Ta3Ti2CN4 (space group P-6m2, #187) by PBEsol+DMFT → γel 11.04 mJ/(mol K²)
BiFePtO6 (space group P-31c, #163) by r2SCAN+U → energy above the ground-state hull 74 meV/atom, DOS(EF) 0.07 per eV per atom, Sommerfeld parameter γ from the bare DOS at EF 1.53 mJ/(mol K²), ρ_calc 8.75 g/cm^3, E_form (SOC) -1.043 eV atom⁻¹
Ni2ZrS4 (space group I41/a, #88) by PET-MAD, harmonic, on a structure that the potential relaxed and DFT didn't → MLIP ratio of the top to the bottom of the first phonon gap (1 if gapless) 1, zero-point energy from a machine-learned potential 46.3 meV/atom, vibrational entropy at 298 K from a machine-learning potential 174.3 J/(mol K)
NbTa2Ge2Si4 (space group C222, #21) by PBEsol+DMFT → γel 8.676 mJ/(mol K²)
Co2NiPtCu6 (space group Pm) by PBEsol+DMFT → γel 85.71 mJ/(mol K²)
SrIn2O4 (strontium indate) (space group P21/c, #14), element: O by r2SCAN, harmonic → r2SCAN first phonon gap ω_top/ω_bottom (no gap = 1) 1.01, DFT-r2SCAN zero point energy 54.2 meV/atom, S_vib(298 K, r2SCAN) 167.3 J/(mol K), average vibrational frequency of O (r2SCAN) 389 1/cm, mean force constant of O (r2SCAN) 162 N/m, RMS displacement of O along one axis at 0 K (r2SCAN) 0.0594 angstrom
Ti3CO3 (space group P21/m) by DFT (r2SCAN) → energy above the ground-state hull 11 meV/atom, cohesive energy Ec 6.86 eV atom⁻¹, DOS(EF) 0.24 per eV per atom, Sommerfeld parameter γ from the bare DOS at EF 4.06 mJ/(mol K²), ρ_calc 4.54 g/cm^3
Ca3Zn2P4 (space group C2/m, #12) by DFT (r2SCAN) → S_vib at 50 K 18.0 J/(mol K), S_vib at 100 K 76.5 J/(mol K), S_vib at 200 K 187.2 J/(mol K), S_vib at 298 K 266.4 J/(mol K), S_vib at 600 K 415.8 J/(mol K), S_vib at 1000 K 529.2 J/(mol K)
Rb2Ba3Cu2Sb2S10 (space group C2/m, #12) by r2SCAN+rVV10 → heat capacity at constant volume (50 K) 190 J/(mol K), heat capacity at constant volume (100 K) 319 J/(mol K), heat capacity at constant volume (200 K) 414 J/(mol K), heat capacity at constant volume (298 K) 445 J/(mol K), heat capacity at constant volume (600 K) 466 J/(mol K), heat capacity at constant volume (1000 K) 471 J/(mol K)
V2W5 (space group C2/m, #12) by PBEsol+DMFT → γel 7.518 mJ/(mol K²)
Na6Ag7 (space group R-3m, #166) by r2SCAN, quasi-harmonic to first order, at constant pressure, with the electrons' part, if any → r2SCAN-calculated heat capacity Cp at room temperature 330 J/(mol K)
Ta4V2C3As3 (space group C2/c) by DFT (r2SCAN) → energy above the ground-state hull 23 meV/atom, cohesive energy Ec 6.70 eV atom⁻¹, DOS(EF) 0.45 per eV per atom, Sommerfeld parameter γ from the bare DOS at EF 12.7 mJ/(mol K²), ρ_calc 11.17 g/cm^3, E_form (SOC) -0.647 eV atom⁻¹
TiIrGe (space group Pnma, #62) by DFT (r2SCAN) → energy above the ground-state hull 0.0 meV/atom, cohesive energy Ec 6.01 eV atom⁻¹, DOS(EF) 0.77 per eV per atom, Sommerfeld parameter γ from the bare DOS at EF 5.46 mJ/(mol K²), ρ_calc 11.37 g/cm^3, E_form (SOC) -0.768 eV atom⁻¹
NdZnAsO (space group P4/nmm, #129) by DFT (r2SCAN) → S_vib at 50 K 14.0 J/(mol K), S_vib at 100 K 44.0 J/(mol K), S_vib at 200 K 92.4 J/(mol K), S_vib at 298 K 126.8 J/(mol K), S_vib at 600 K 192.4 J/(mol K), S_vib at 1000 K 242.4 J/(mol K)
BaMgBi3 (space group Pbcm, #57) by r2SCAN+rVV10 → energy above the ground-state hull 119 meV/atom, cohesive energy Ec 2.87 eV atom⁻¹, DOS(EF) 0.34 per eV per atom, Sommerfeld parameter γ from the bare DOS at EF 3.95 mJ/(mol K²), ρ_calc 7.86 g/cm^3, E_form (SOC) -0.536 eV atom⁻¹
LuCoC2 (space group Amm2), +2.25% shear strain between [001] and [010] by PBEsol+DMFT → γel 4.904 mJ/(mol K²); vs measured: LuCoC2 (Amm2): Sommerfeld coefficient = 5.92 mJ/(mol K²) (from 1.7 to 7.7 K, from the heat capacity, on a single crystal)
Ba3GdRe2O9 (space group P63/mmc, #194) by DFT (r2SCAN) → energy above the ground-state hull 10 meV/atom, cohesive energy Ec 6.08 eV atom⁻¹, DOS(EF) 0.34 per eV per atom, Sommerfeld parameter γ from the bare DOS at EF 11.9 mJ/(mol K²), ρ_calc 8.07 g/cm^3, E_form (SOC) -2.685 eV atom⁻¹
stannite-type Cu2ZnGeTe4 by r2SCAN+rVV10 → constant-pressure heat capacity at room temperature 194.4 J/(mol K), gravimetric heat capacity (T = 300 K) 0.250 J/g·K
MgCdZn2O4 (space group I-42m, #121) by DFT (r2SCAN) → S_vib at 50 K 16.0 J/(mol K), S_vib at 100 K 50.4 J/(mol K), S_vib at 200 K 118.4 J/(mol K), S_vib at 298 K 176.0 J/(mol K), S_vib at 600 K 298.4 J/(mol K), S_vib at 1000 K 396.0 J/(mol K)
VTaSiC3 (space group P3m1, #156) by PBEsol+DMFT → γel 8.304 mJ/(mol K²)
Zr2PTe2 (space group R-3m, #166) by r2SCAN+rVV10 → energy above the ground-state hull 0.0 meV/atom, cohesive energy Ec 5.39 eV atom⁻¹, DOS(EF) 0.34 per eV per atom, Sommerfeld parameter γ from the bare DOS at EF 3.95 mJ/(mol K²), ρ_calc 6.19 g/cm^3, E_form (SOC) -1.286 eV atom⁻¹
V2AsC MAX phase by PBEsol+DMFT → γel 8.368 mJ/(mol K²); vs measured: Sommerfeld coefficient = 11.68 mJ/(mol K²) (MAX phase, low-temperature heat capacity)
Zr2SiAsS2 (space group P-4m2, #115) by DFT (r2SCAN) → energy above the ground-state hull 68 meV/atom, cohesive energy Ec 5.46 eV atom⁻¹, DOS(EF) 0.31 per eV per atom, Sommerfeld parameter γ from the bare DOS at EF 4.32 mJ/(mol K²), ρ_calc 5.49 g/cm^3
Mg5Au (space group P-62m, #189) by DFT (r2SCAN) → energy above the ground-state hull 67 meV/atom, cohesive energy Ec 2.22 eV atom⁻¹, DOS(EF) 0.26 per eV per atom, Sommerfeld parameter γ from the bare DOS at EF 3.66 mJ/(mol K²), ρ_calc 4.44 g/cm^3, E_form (SOC) -0.229 eV atom⁻¹
Pd4Ag3Au (space group I4/mmm) by DFT (r2SCAN) → energy above the ground-state hull 12 meV/atom, cohesive energy Ec 3.63 eV atom⁻¹, DOS(EF) 0.42 per eV per atom, Sommerfeld parameter γ from the bare DOS at EF 7.92 mJ/(mol K²), ρ_calc 12.25 g/cm^3, E_form (SOC) -0.079 eV atom⁻¹
TiRuP (space group P-62m, #189) by DFT (r2SCAN) → energy above the ground-state hull 12 meV/atom, cohesive energy Ec 5.89 eV atom⁻¹, DOS(EF) 0.90 per eV per atom, Sommerfeld parameter γ from the bare DOS at EF 6.39 mJ/(mol K²), ρ_calc 7.29 g/cm^3
Ni2AuCuIn2 (space group P3m1, #156) by PBEsol+DMFT → γel 8.004 mJ/(mol K²)
EuIrAl4Si2 (space group P4/mmm, #123) by DFT (r2SCAN) → energy above the ground-state hull 0.0 meV/atom, cohesive energy Ec 4.79 eV atom⁻¹, DOS(EF) 0.28 per eV per atom, Sommerfeld parameter γ from the bare DOS at EF 5.28 mJ/(mol K²), ρ_calc 5.84 g/cm^3, E_form (SOC) -0.658 eV atom⁻¹
PtNi2Ge4 (space group R-3m, #166) by PBEsol+DMFT → γel 6.048 mJ/(mol K²)
CdGa2SiP4 (space group I-42m, #121) by r2SCAN, harmonic → r2SCAN first phonon gap ω_top/ω_bottom (no gap = 1) 1.11, DFT-r2SCAN zero point energy 47.9 meV/atom, S_vib(298 K, r2SCAN) 207.2 J/(mol K)
LaC2 (lanthanum dicarbide) (space group C2/c, #15) by DFT (r2SCAN) → energy above the ground-state hull 0.0 meV/atom, cohesive energy Ec 6.71 eV atom⁻¹, DOS(EF) 0.28 per eV per atom, Sommerfeld parameter γ from the bare DOS at EF 2.01 mJ/(mol K²), ρ_calc 5.22 g/cm^3; vs measured: LaC2 (I4/mmm): density = 5.35 g/cm³ (293 K)
Ca2RuZnN (space group P4/mmm, #123) by DFT (r2SCAN) → energy above the ground-state hull 86 meV/atom, cohesive energy Ec 3.84 eV atom⁻¹, DOS(EF) 0.44 per eV per atom, Sommerfeld parameter γ from the bare DOS at EF 5.25 mJ/(mol K²), ρ_calc 4.62 g/cm^3